When Cr(110) on MgGa2O4(001) (spinel structure) is calculated with r2SCAN+rVV10, the spacing is 1.17 Å.
When O_i in CuAsO4 [C2/m] is calculated with r2SCAN+rVV10 with HSE06 band edges, the zero phonon line (hole capture at charge 0) is 1.35 eV.
When Ca2Ni3ZnAs4 [P-4m2] is calculated with r2SCAN, the mean Bader charge (Ca) is 1.42 e, the mean Bader charge (Ni) is -0.14 e, the mean Bader charge (Zn) is 0.43 e and the mean Bader charge (As) is -0.71 e.
We ran r2SCAN+U+rVV10 on Rb2CoBr4 [Pnma] and found that its field gradient Vzz (Co) is -0.82 ×10²¹ V/m², its field gradient's asymmetry (Co) is 0.79, its quadrupole coupling size (Co) is 8.37 MHz and its highest NQR line (Co) is 1.67 MHz.
We ran PBEsol on Cr_Pd^0 (site 2 of 5) in CrPd14Te [P4/mmm] (supercell of 32 atoms) and found that its density of states within about 0.4 eV of the Fermi level is 1.185 states/eV per atom, its spin polarisation near the Fermi level is 23.15 %, its net spin moment of the cell is 9.28 μB and its largest spin moment on one atom is 3.116 μB.
When Ca vacancy diffusion in Ca2MnO4 [I41/acd] (ion charge: 2, path: the easiest) is calculated with r2SCAN+U on a learned potential's paths, the migration barrier is 1.63 eV.
When La2Ge2Bi [P4/mbm] is calculated with r2SCAN+rVV10, the interband ε2 (3 eV) is 14 and the interband ε2 (5 eV) is 8.6.
We ran r2SCAN shifted to the HSE06 gap on ScMoO4Cl [P4/nmm] and found that its onset of direct absorption at 1 per μm is 5.10 eV, its computed onset above band gap is 0.71 eV, its onset of direct absorption at 10 per μm is 5.21 eV, its direct absorption at 589 nm is 0.00 per μm and its efficiency of an ideal solar cell 0.5 μm thick by direct absorption is 0.0 %.
When a-ZrO2 covered by crystalline Ag, with 2 O/nm² at the interface is calculated with r2SCAN with HSE06 band edges (remark: a learned potential made the glass; doubtful), the hole barrier is 2.598 eV.
We ran WC on B5N4Sb [Imm2] (remark: doubtful: it includes the strain energy of another functional's geometry) and found that its formation energy is -0.5 eV/atom.
We ran r2SCAN on YScGe2 [Pmc21] and found that its resistivity times mean free path along worst axis is 52.5 ×10⁻¹⁶ Ω m².
When FePS [P21/c] is calculated with r2SCAN, the bulk over shear modulus is 1.13, the longitudinal sound speed is 8.56 km/s, the transverse sound speed is 5.45 km/s, the mean sound speed is 6.00 km/s, the Debye temperature is 759 K and the minimum lattice thermal conductivity is 2.0 W/(m K).
We ran optPBE-vdW on the (110) surface of FePd2Cu [P4/mmm] (5.8-Å-thick slab) (remark: doubtful: it includes the strain energy of another functional's geometry) and found that its surface energy is 1.7 J/m2.
When MnNiRhIn [F-43m] is calculated with r2SCAN, the site moments (Mn) is 3.94 μB, the site moments (Ni) is 0.70 μB and the site moments (Rh) is 0.47 μB.
When Rb2NaAs [Cmcm] is calculated with r2SCAN, the volume is 36 Å³/atom.
We ran r2SCAN shifted to the HSE06 gap on Ca5Sn2P6 [Pbam] and found that its computed onset above band gap is 0.27 eV, its onset of direct absorption at 10 per μm is 2.29 eV, its direct absorption at 589 nm is 5.6 per μm and its efficiency of an ideal solar cell 0.5 μm thick by direct absorption is 25.1 %.
In the lab, Fe2AlB2 (Cmmm) shows a shear modulus of 107.7 GPa (298 K, mechanical resonance) and a Young's modulus of 264.5 GPa (298 K, mechanical resonance). When Fe2AlB2 MAB phase is calculated with r2SCAN, the shear modulus is 157 GPa and the Young's modulus is 383 GPa.
We ran HSE06 on O vacancy in La2Zr2O7 [Fd-3m] (site 48f at 0.42 0.12 0.12) (remark: further charges may be stable) and found that its transition level above valence band (+2/+1) is 3.76 eV, its transition level below conduction band (+2/+1) is 1.84 eV, its transition level above valence band (+1/0) is 4.35 eV, its transition level below conduction band (+1/0) is 1.25 eV, its transition level above valence band (0/-1) is 4.66 eV and its transition level below conduction band (0/-1) is 0.94 eV.
We ran r2SCAN+rVV10 with HSE06 band edges on a cubic GaP(110)/orthorhombic BiVO4(010) stack and found that its valence offset (film less substrate) is 2.77 eV and its conduction offset (film less substrate) is 1.44 eV.
When Ca7Al13 [P-3m1] is calculated with r2SCAN, the resistivity times mean free path along worst axis is 45.3 ×10⁻¹⁶ Ω m².
When InAlO3 [Pnma] is calculated with HSE06, the computed least direct gap is 4.13 eV and the computed band gap with spin-orbit coupling is 4.13 eV.
We ran r2SCAN on Ag2CdF4 [Cmmm] and found that its field gradient Vzz (Ag) is 2.13 ×10²¹ V/m², its field gradient's asymmetry (Ag) is 0.67, its field gradient Vzz (Cd) is 5.44 ×10²¹ V/m² and its field gradient's asymmetry (Cd) is 0.40.
We ran MACE-MPA-0 (machine-learned potential) on NaZnIrH6 [F-43m] and found that its lowest optical phonon at the zone centre (negative if imaginary) is -454.8 cm⁻¹.
We ran r2SCAN on Nb14MoZn [P4/mmm] and found that its bulk modulus is 175 GPa.
When Pt2S2SeTe [Cm] is calculated with r2SCAN+rVV10, the density is 8.957 g/cm³, the mean distance to the nearest neighbour is 2.484 Å, the lattice constant a is 12.01 Å, the lattice constant b is 3.740 Å, the lattice constant c is 6.461 Å and the β of the conventional cell is 122.4 °.
We ran r2SCAN on CaCd2ZnO4 [P2/m] and found that its volume is 12 Å³/atom.
We ran HSE06 on V_Hf^0 in HfGe3O8 [P2/m] (supercell of 48 atoms) and found that its computed widest gap near the Fermi level is 1.843 eV, its computed gap between filled and empty levels is 0.312 eV, its net spin moment of the cell is 4 μB and its largest spin moment on one atom is 0.816 μB.
When Pr3Si2O7Cl3 [P21] is calculated with r2SCAN, the electron density of states mass is 3.1 m_e, the effective density of conduction states at 300 K is 1.4e+20 per cm³, the distance to the next conduction band is 0.00 eV, the hole mass is 8.0 m_e, the hole density of states mass is 8.7 m_e and the effective density of valence states at 300 K is 6.4e+20 per cm³.
When FeCo4Mn [P3m1] is calculated with PBEsol, the transverse speed of sound in a polycrystal is 3.546 km/s and the elastic Debye temperature is 540.6 K.
When SnAs [I4mm] is calculated with r2SCAN+rVV10, the unscreened plasma energy of free electrons is 7.28 eV, the least unscreened plasma energy over polarisations is 2.72 eV, the lowest plasmon is 15.82 eV, the interband onset is 1.18 eV, the sunlight absorbed by an opaque piece is 37 % and the daylight through a 10 nm film is 13 %.
We ran HSE06 on the F_O–V_Si complex in alpha-quartz SiO2 (remark: F_O–v_Si(-3) may not be converged; the host may rearrange around v_Si(-2)) and found that its binding energy (positive if they attract) (F_O(-1) + v_Si(-2) → F_O–v_Si(-3)) is 6.05 eV.
When KHPo [Pm] is calculated with r2SCAN+rVV10, the states at the Fermi level is 0.37 per eV per atom.